Simulation summary

Y4AsTe3 [Cmmm]; r2SCAN meta-GGA; lowest zone-center optical phonon frequency (negative if imaginary) 54.45 cm⁻¹; mean coefficient of linear thermal expansion at T = 300 K 11.83 ppm/K; macroscopic Grüneisen parameter at 300 K 1.644; constant-pressure heat capacity at 300 K 198.72 J/(mol K); S(298.15 K) 320.80 J/(mol K)
α-plumbous fluoride (PbF2) [Pnma]; DFT (PBEsol); lowest zone-center optical phonon frequency (negative if imaginary) 22.79 cm⁻¹; mean coefficient of linear thermal expansion at T = 300 K 20.60 ppm/K; macroscopic Grüneisen parameter at 300 K 1.277; constant-pressure heat capacity at 300 K 72.15 J/(mol K); S(298.15 K) 111.03 J/(mol K) [lab value: heat capacity = 72.3 J/(mol K) (α, 298.15 K), standard entropy = 110.5 J/(mol K) (orthorhombic); PbF2 (Fm-3m): linear thermal expansion coefficient = 25.4 10⁻⁶/K (295 K, X-ray diffraction); PbF2 (fluorite, Fm-3m): Grüneisen parameter = 2.08 (thermal expansion data)]
Ga2Al3As5 [Imm2]; DFT (PBEsol); lowest zone-center optical phonon frequency (negative if imaginary) 67.47 cm⁻¹; mean coefficient of linear thermal expansion at T = 300 K 4.229 ppm/K; macroscopic Grüneisen parameter at 300 K 0.551; constant-pressure heat capacity at 300 K 225.8 J/(mol K); S(298.15 K) 302.0 J/(mol K)
W3Ta [Pm-3n]; DFT (PBEsol); lowest zone-center optical phonon frequency (negative if imaginary) 95.03 cm⁻¹; mean coefficient of linear thermal expansion at T = 300 K 4.972 ppm/K; macroscopic Grüneisen parameter at 300 K 1.737; constant-pressure heat capacity at 300 K 98.20 J/(mol K); S(298.15 K) 143.92 J/(mol K)
niobium diboride (NbB2) [R-3m]; r2SCAN meta-GGA; lowest zone-center optical phonon frequency (negative if imaginary) 331.2 cm⁻¹; mean coefficient of linear thermal expansion at T = 300 K 4.738 ppm/K; linear thermal expansion coefficient perpendicular to the c axis at 300 K 4.912 ppm/K; αc at 300 K 4.390 ppm/K; macroscopic Grüneisen parameter at 300 K 1.184; constant-pressure heat capacity at 300 K 54.09 J/(mol K) [lab value: NbB2 (P6/mmm): linear thermal expansion coefficient = 8 10⁻⁶/K (300 to 1300 K), linear thermal expansion coefficient = 5.51 10⁻⁶/K (polycrystal, in the basal plane, 298 to 1023 K, high-temperature X-ray diffraction), linear thermal expansion coefficient = 9.21 10⁻⁶/K (polycrystal, along c, 298 to 1023 K, high-temperature X-ray diffraction); NbB2 (hexagonal, P6/mmm): heat capacity = 48 J/(mol K)]
ordered SrS0.5Te0.5 [R-3m]; PET-OMAD-S (machine-learned potential); lowest zone-center optical phonon frequency (negative if imaginary) 98.54 cm⁻¹; mean coefficient of linear thermal expansion at T = 300 K 12.17 ppm/K; linear thermal expansion coefficient perpendicular to the c axis at 300 K 10.86 ppm/K; αc at 300 K 14.79 ppm/K; macroscopic Grüneisen parameter at 300 K 1.257; constant-pressure heat capacity at 300 K 48.90 J/(mol K)
Ba3SiO [Imma]; r2SCAN meta-GGA; lowest zone-center optical phonon frequency (negative if imaginary) 13.17 cm⁻¹; mean coefficient of linear thermal expansion at T = 300 K 12.73 ppm/K; macroscopic Grüneisen parameter at 300 K 1.225; constant-pressure heat capacity at 300 K 121.30 J/(mol K); S(298.15 K) 215.35 J/(mol K)
PdAg [P-6m2]; r2SCAN meta-GGA; lowest zone-center optical phonon frequency (negative if imaginary) 76.99 cm⁻¹; mean coefficient of linear thermal expansion at T = 300 K 14.17 ppm/K; linear thermal expansion coefficient perpendicular to the c axis at 300 K 14.18 ppm/K; αc at 300 K 14.15 ppm/K; macroscopic Grüneisen parameter at 300 K 2.397; constant-pressure heat capacity at 300 K 50.32 J/(mol K)
marcasite iron ditelluride (FeTe2) [Pnnm], at a pressure of 1.5 GPa; DFT (PBEsol); lowest zone-center optical phonon frequency (negative if imaginary) 115.2 cm⁻¹; mean coefficient of linear thermal expansion at T = 300 K 8.469 ppm/K; macroscopic Grüneisen parameter at 300 K 1.558; constant-pressure heat capacity at 300 K 70.83 J/(mol K); S(298.15 K) 92.31 J/(mol K) [lab value: FeTe2 (Pnnm) at ambient pressure: heat capacity = 17.6 cal/(mol K) (298 K); FeTe2 (ε, Pnnm) at ambient pressure: standard entropy = 23.94 cal/(mol K) (298 K)]
ZrGeTe [P4/nmm]; PET-OMAD-S (machine-learned potential); lowest zone-center optical phonon frequency (negative if imaginary) 91.32 cm⁻¹; mean coefficient of linear thermal expansion at T = 300 K 10.83 ppm/K; macroscopic Grüneisen parameter at 300 K 1.633; constant-pressure heat capacity at 300 K 72.66 J/(mol K); S(298.15 K) 104.88 J/(mol K)
baria (BaO) [P63/mmc]; PET-OMAD-S (machine-learned potential); lowest zone-center optical phonon frequency (negative if imaginary) 73.03 cm⁻¹; mean coefficient of linear thermal expansion at T = 300 K 10.27 ppm/K; linear thermal expansion coefficient perpendicular to the c axis at 300 K 6.610 ppm/K; αc at 300 K 17.59 ppm/K; macroscopic Grüneisen parameter at 300 K 1.158; constant-pressure heat capacity at 300 K 46.82 J/(mol K) [lab value: BaO (Fm-3m): linear thermal expansion coefficient = 12.8 10⁻⁶/K, heat capacity = 47.78 J/(mol K); BaO (NaCl type, Fm-3m): linear thermal expansion coefficient = 12.8 10⁻⁶/K (mean coefficient on heating, labelled alpha-1000); BaO (rock salt, Fm-3m): Grüneisen parameter = 1.555 (280 K)]
CaPbTi2O6 [Amm2]; DFT (PBEsol); lowest zone-center optical phonon frequency (negative if imaginary) 72.68 cm⁻¹; constant-pressure heat capacity at 300 K 198.0 J/(mol K); S(298.15 K) 217.2 J/(mol K)
Heusler ZrCu2In, at a pressure of 8 GPa; DFT (PBEsol); lowest zone-center optical phonon frequency (negative if imaginary) 151.4 cm⁻¹; mean coefficient of linear thermal expansion at T = 300 K 9.361 ppm/K; macroscopic Grüneisen parameter at 300 K 1.802; constant-pressure heat capacity at 300 K 97.24 J/(mol K); S(298.15 K) 139.96 J/(mol K)
cobalt monotelluride (CoTe) [P63/mmc]; DFT (PBEsol); lowest zone-center optical phonon frequency (negative if imaginary) 106.8 cm⁻¹; mean coefficient of linear thermal expansion at T = 300 K 13.08 ppm/K; linear thermal expansion coefficient perpendicular to the c axis at 300 K 15.23 ppm/K; αc at 300 K 8.765 ppm/K; macroscopic Grüneisen parameter at 300 K 2.189; constant-pressure heat capacity at 300 K 50.04 J/(mol K)
TiTaNb2 [F-43m]; PET-OMAD-S (machine-learned potential); lowest zone-center optical phonon frequency (negative if imaginary) 102.0 cm⁻¹; mean coefficient of linear thermal expansion at T = 300 K 8.700 ppm/K; macroscopic Grüneisen parameter at 300 K 1.594; constant-pressure heat capacity at 300 K 97.28 J/(mol K); S(298.15 K) 154.84 J/(mol K)
GaAl2Sb3 [C222]; DFT (PBEsol); lowest zone-center optical phonon frequency (negative if imaginary) 54.81 cm⁻¹; mean coefficient of linear thermal expansion at T = 300 K 4.678 ppm/K; macroscopic Grüneisen parameter at 300 K 0.566; constant-pressure heat capacity at 300 K 139.02 J/(mol K); S(298.15 K) 210.30 J/(mol K)
ordered CuIn0.5Ga0.5Se2 [I-4]; PET-OMAD-S (machine-learned potential); lowest zone-center optical phonon frequency (negative if imaginary) 55.00 cm⁻¹; mean coefficient of linear thermal expansion at T = 300 K 7.277 ppm/K; macroscopic Grüneisen parameter at 300 K 0.793; constant-pressure heat capacity at 300 K 95.68 J/(mol K); S(298.15 K) 154.04 J/(mol K)
InSiP [R3m]; r2SCAN meta-GGA; lowest zone-center optical phonon frequency (negative if imaginary) 50.71 cm⁻¹; mean coefficient of linear thermal expansion at T = 300 K 4.648 ppm/K; linear thermal expansion coefficient perpendicular to the c axis at 300 K 4.704 ppm/K; αc at 300 K 4.535 ppm/K; macroscopic Grüneisen parameter at 300 K 0.677; constant-pressure heat capacity at 300 K 65.40 J/(mol K)
ordered Al0.25In0.75P0.75As0.25 [Pm]; PET-OMAD-S (machine-learned potential); lowest zone-center optical phonon frequency (negative if imaginary) 44.38 cm⁻¹; mean coefficient of linear thermal expansion at T = 300 K 5.312 ppm/K; macroscopic Grüneisen parameter at 300 K 0.690; constant-pressure heat capacity at 300 K 45.20 J/(mol K); S(298.15 K) 62.36 J/(mol K)
ZrNH [F-43m]; r2SCAN meta-GGA; lowest zone-center optical phonon frequency (negative if imaginary) 350.4 cm⁻¹; mean coefficient of linear thermal expansion at T = 300 K 6.584 ppm/K; macroscopic Grüneisen parameter at 300 K 1.786; constant-pressure heat capacity at 300 K 42.96 J/(mol K); S(298.15 K) 40.26 J/(mol K)
RhCu2Al4 [Cmmm]; PET-OMAD-S (machine-learned potential); lowest zone-center optical phonon frequency (negative if imaginary) 87.27 cm⁻¹; mean coefficient of linear thermal expansion at T = 300 K 13.59 ppm/K; macroscopic Grüneisen parameter at 300 K 1.932; constant-pressure heat capacity at 300 K 161.70 J/(mol K); S(298.15 K) 190.82 J/(mol K)
AgCd2GaSe4 [I-42m]; r2SCAN meta-GGA; lowest zone-center optical phonon frequency (negative if imaginary) 33.01 cm⁻¹; mean coefficient of linear thermal expansion at T = 300 K 4.941 ppm/K; macroscopic Grüneisen parameter at 300 K 0.546; constant-pressure heat capacity at 300 K 192.00 J/(mol K); S(298.15 K) 337.44 J/(mol K)
gamma-titanium monoaluminide (TiAl) [P4/mmm]; PET-OMAD-S (machine-learned potential); lowest zone-center optical phonon frequency (negative if imaginary) 267.8 cm⁻¹; mean coefficient of linear thermal expansion at T = 300 K 10.40 ppm/K; macroscopic Grüneisen parameter at 300 K 1.407; constant-pressure heat capacity at 300 K 45.20 J/(mol K); S(298.15 K) 48.24 J/(mol K) [lab value: TiAl (δ): standard entropy = 52.3 J/(mol K) (298 K); TiAl (L1_0, P4/mmm): linear thermal expansion coefficient = 11 10⁻⁶/K]
ordered InAs0.2Sb0.8 [I-4m2]; PET-OMAD-S (machine-learned potential); lowest zone-center optical phonon frequency (negative if imaginary) 34.59 cm⁻¹; mean coefficient of linear thermal expansion at T = 300 K 1.974 ppm/K; macroscopic Grüneisen parameter at 300 K 0.215; constant-pressure heat capacity at 300 K 48.26 J/(mol K); S(298.15 K) 88.32 J/(mol K)
infinite-layer SrCuO2 [P4/mmm]; r2SCAN meta-GGA; lowest zone-center optical phonon frequency (negative if imaginary) 152.2 cm⁻¹; mean coefficient of linear thermal expansion at T = 300 K 12.27 ppm/K; macroscopic Grüneisen parameter at 300 K 1.600; constant-pressure heat capacity at 300 K 88.32 J/(mol K); S(298.15 K) 95.76 J/(mol K)
Rh2CuGe [Fm-3m]; DFT (PBEsol); lowest zone-center optical phonon frequency (negative if imaginary) 175.8 cm⁻¹; mean coefficient of linear thermal expansion at T = 300 K 10.39 ppm/K; macroscopic Grüneisen parameter at 300 K 2.365; constant-pressure heat capacity at 300 K 97.04 J/(mol K); S(298.15 K) 129.88 J/(mol K)
Al2B3N4As [Imm2]; PET-OMAD-S (machine-learned potential); lowest zone-center optical phonon frequency (negative if imaginary) 161.8 cm⁻¹; mean coefficient of linear thermal expansion at T = 300 K 3.817 ppm/K; macroscopic Grüneisen parameter at 300 K 0.961; constant-pressure heat capacity at 300 K 144.6 J/(mol K); S(298.15 K) 104.0 J/(mol K)
Ba3Se2Te [P-3m1]; r2SCAN meta-GGA; lowest zone-center optical phonon frequency (negative if imaginary) 57.11 cm⁻¹; mean coefficient of linear thermal expansion at T = 300 K 13.95 ppm/K; linear thermal expansion coefficient perpendicular to the c axis at 300 K 14.12 ppm/K; αc at 300 K 13.61 ppm/K; macroscopic Grüneisen parameter at 300 K 1.435; constant-pressure heat capacity at 300 K 149.82 J/(mol K)
IrPd [P-6m2]; PET-OMAD-S (machine-learned potential); lowest zone-center optical phonon frequency (negative if imaginary) 101.0 cm⁻¹; mean coefficient of linear thermal expansion at T = 300 K 7.950 ppm/K; linear thermal expansion coefficient perpendicular to the c axis at 300 K 2.024 ppm/K; αc at 300 K 19.80 ppm/K; macroscopic Grüneisen parameter at 300 K 2.439; constant-pressure heat capacity at 300 K 48.64 J/(mol K)
Al2B3N4P [Imm2]; r2SCAN meta-GGA; lowest zone-center optical phonon frequency (negative if imaginary) 215.4 cm⁻¹; mean coefficient of linear thermal expansion at T = 300 K 3.491 ppm/K; macroscopic Grüneisen parameter at 300 K 1.001; constant-pressure heat capacity at 300 K 134.7 J/(mol K); S(298.15 K) 86.51 J/(mol K)
TiTe2 [Fd-3m]; r2SCAN meta-GGA; lowest zone-center optical phonon frequency (negative if imaginary) 72.50 cm⁻¹; mean coefficient of linear thermal expansion at T = 300 K 15.08 ppm/K; macroscopic Grüneisen parameter at 300 K 1.128; constant-pressure heat capacity at 300 K 73.95 J/(mol K); S(298.15 K) 122.22 J/(mol K)
V3Ru [Pm-3n]; r2SCAN meta-GGA; lowest zone-center optical phonon frequency (negative if imaginary) 173.7 cm⁻¹; mean coefficient of linear thermal expansion at T = 300 K 6.518 ppm/K; macroscopic Grüneisen parameter at 300 K 1.632; constant-pressure heat capacity at 300 K 93.64 J/(mol K); S(298.15 K) 104.64 J/(mol K)